Crystal	Space group	Case	Theory	Remark	Result	experiment
MgCdSeS	P3m1	-	r2SCAN+rVV10 and r2SCAN	-	C11 79.1 GPa; C12 47.1 GPa; C13 40.4 GPa; C33 88.3 GPa; C44 14.5 GPa; C14 -1.0 GPa	-
CIN	R3m	at 2 gigapascals	vdW-DF2	without LO-TO splitting	highest-frequency Γ mode without LO–TO splitting 2173 cm⁻¹	CIN (R3m) at ambient pressure: highest zone-centre phonon 2172 cm⁻¹ (78 K, Raman)